DFT results

## TiSiC2 (space group P-4m2), +1% biaxial strain in the (110) plane
GGA-PBEsol results
bulk modulus: 185 GPa

## sphalerite (ZnS), +1% biaxial strain in the (001) plane
GGA-PBEsol results
polycrystalline shear wave velocity: 2.869 km/s
θD from elastic constants: 356.1 K
expt.: unstrained ZnS (sphalerite, F-43m): transverse speed of sound 2.56 km/s (mean value for mineral); unstrained ZnS (zincblende, F-43m): Debye temperature 315 K

## Ti2FeCoAs2 (space group Immm), double counting: fixed, kelvin: 600
PBEsol+DMFT at 600 K with a fixed double counting, paramagnetic results
DMFT-calculated electronic gap of the paramagnet: 0.0 eV
largest long-lived local moment along one axis in paramagnetic DMFT: 1.8 μ_B
maximum DMFT instantaneous local moment √⟨m_z²⟩: 2.26 μ_B

## TiRe (B2) at Re richness 0.2
GGA-PBE results
work function (mean): 3.38 eV
mean value of the surface stress: 0.0501 N/m

## K2CO3 (space group P21/c)
r2SCANh results
volume: 15 Å³ per atom
expt.: volume 15.71 Å³/atom (diffraction)

## LiLaSiSe4 (space group Ama2)
HSE06 hybrid DFT results
theoretical minimum direct band gap: 2.68 eV

## CsVBr3 (space group P63/mmc), (11-20) surface, 14.9 Å film
HSE06 hybrid DFT results
remark: not the ground state
theoretical bandgap: 2.5 eV

## Ba2CuReO6 (space group Fm-3m)
r2SCAN meta-GGA results
density: 7.56 g/cm^3
atomisation energy per atom: 5.50 eV per atom

## wurtzite BP
PBEsol on HSE06 bands+SOC results
remark: doubtful
mean mobility of electrons over crystal directions at 300 K: 3415 cm²/(V s)
μe in the basal plane at 300 K: 2726 cm²/(V s)
electron mobility (∥ c, 300 K): 4794 cm²/(V s)
μn (∥ strain plane, avg., 300 K): 3760 cm²/(V s)
cross-plane electron mobility (normal to the strained plane, 300 K): 2726 cm²/(V s)
hole mobility μh at 300 K (averaged over directions): 1959 cm²/(V s)
expt.: BP (adamantine, F-43m): hole mobility 500 cm²/(V s) (300 K, Hall mobility); BP (zincblende, F-43m): electron mobility 120 cm²/(V s) (300 K, drift mobility), electron mobility 40 cm²/(V s) (300 K, approximate)

## NaVN2 (space group P4/nmm)
r2SCAN meta-GGA results
density: 3.35 g/cm^3
atomisation energy per atom: 4.74 eV per atom

## BaGa4O7 (space group C2/c)
r2SCAN+rVV10 results
density: 4.93 g/cm^3
E_hull (compound itself excluded from the hull): 45 meV/atom
atomisation energy per atom: 5.19 eV per atom

## CuAl2Cr3Se8 (space group R3m)
r2SCAN meta-GGA results
maximum on-site magnetic moment: 2.91 μ_B
saturation magnetisation μ_0M_s: 0.00 T
energy of the lowest non-ferromagnetic order relative to the ferromagnetic state: -6 meV per magnetic atom

## fluorite-type NbH2 (space group Fm-3m)
GGA-PBEsol results
ρ(300 K): 11 μΩ·cm

## Mn2(SO4)3 (space group P1)
r2SCAN+U results
volume: 13 Å³ per atom

## CaSiN2 (space group Pna21)
r2SCAN meta-GGA results
theoretical minimum direct band gap: 3.96 eV
expt.: CaSiN2 (orthorhombic, Pbca): optical gap 4.16 eV (powder, diffuse reflection spectrum)

## rock-salt SnSb
r2SCAN meta-GGA results
spectral width of the transparent region above the lowest plasmon frequency: 0.00 eV
width of the photon-energy range with indefinite permittivity: 0.00 eV
chroma in the L*a*b* color space: 1
L*: 93
a* (+ red, − green): 0.00
colour coordinate b*: -1

## CsTl2LuF6 (space group Pc)
GGA-PBE results
E_f: -2.9 eV per atom

## CoB2O4 (space group I-4), double counting: following, kelvin: 600
PBEsol+DMFT at 600 K results
share of the density of states projected onto magnetic ions at the poorer gap edge in dynamical mean-field theory (0 if there is no gap or a wide band sets it): 90 %
DMFT lasting moment m averaged over the Co sites: 2.9 μ_B

## KNbO3 (space group P4mm), lattice: 4.022
r2SCAN meta-GGA results
frequency of the lowest infrared-active mode in r2SCAN: -247 cm⁻¹, negative if imaginary
E_nonpolar − E_polar at the lowest polar minimum (r2SCAN): 80.9 meV per formula unit
polarization at the double-well minimum (r2SCAN): 62.2 μC/cm2
mode effective charge of the polar phonon from r²SCAN: 12.05 e

## NaC2N3 (space group C2)
r2SCAN meta-GGA results
magnetic moment per atom: 0.0 μB per atom

## CoGeO4 (space group Cmmm)
r2SCAN meta-GGA results
density: 6.01 g/cm^3
E_hull (compound itself excluded from the hull): 50 meV/atom
atomisation energy per atom: 4.74 eV per atom
Fermi-level density of states: 0.08 per eV per atom

## Cs2TlAsBr6 (space group Fm-3m)
r2SCAN+rVV10 results
density: 4.64 g/cm^3
E_hull (compound itself excluded from the hull): 34 meV/atom
atomisation energy per atom: 2.82 eV per atom

## Sc2Rh6B (space group Fm-3m)
r2SCAN meta-GGA results
bulk modulus: 215 GPa

## LiCa2CuBi4 (space group P-4m2)
r2SCAN+rVV10 results
density: 7.90 g/cm^3
E_hull (compound itself excluded from the hull): 82 meV/atom
atomisation energy per atom: 3.07 eV per atom
Fermi-level density of states: 0.42 per eV per atom

## ZrAl3 (space group Pm-3m), on the lattice of ZrIr3
PET-OMat-S (machine-learned potential) results
shear modulus (VRH average): 86.72 GPa
aggregate Young's modulus Y (VRH): 212.2 GPa
C11: 219.9 GPa
C12: 81.65 GPa
C44: 100.9 GPa
Poisson's ratio (Voigt–Reuss–Hill average): 0.223
expt.: unstrained ZrAl3 (I4/mmm): Poisson's ratio 0.19 (single crystal); unstrained ZrAl3 (phase not stated): Young's modulus 196 GPa (phase of the measured sample not explicitly stated)

## δ-TiH2, +2% biaxial strain in the (001) plane, other dimensions held
GGA-PBEsol results
density of electronic states g(E) within roughly 0.2 eV on either side of the Fermi level: 0.572 states/eV per atom
⟨vF⟩: 1.915 10⁵ m/s
free-carrier plasma energy averaged over all directions: 2.836 eV
intraband plasma energy for polarisation parallel to the basal plane: 2.878 eV
bare c-axis plasma frequency ωp,c: 2.750 eV
ρ × λ (directional average): 11.83 10⁻¹⁶ Ω m²

## MgMnO2(OH)2 (space group P21/c)
r2SCAN+rVV10 results
bulk modulus: 169 GPa

## SrGeAs2 (space group I-42d)
r2SCAN+rVV10 results
E_f: -0.7 eV per atom

## PdAgAu (space group Imm2), (001) surface
r2SCAN meta-GGA results
surface energy γ: 1.3 J m-2

## Ta3NbOs4Ga2 (space group R-3m)
r2SCAN meta-GGA results
density: 16.44 g/cm^3
atomisation energy per atom: 7.14 eV per atom
Fermi-level density of states: 0.31 per eV per atom

## CuAl2Cl7 (space group C2)
r2SCAN+rVV10 results
density: 2.51 g/cm^3
E_hull (compound itself excluded from the hull): 37 meV/atom
atomisation energy per atom: 3.66 eV per atom

## 4H-Ag (space group P63/mmc), started as P63/mmc
DFT-LDA results
density of electronic states g(E) within roughly 0.2 eV on either side of the Fermi level: 0.274 states/eV per atom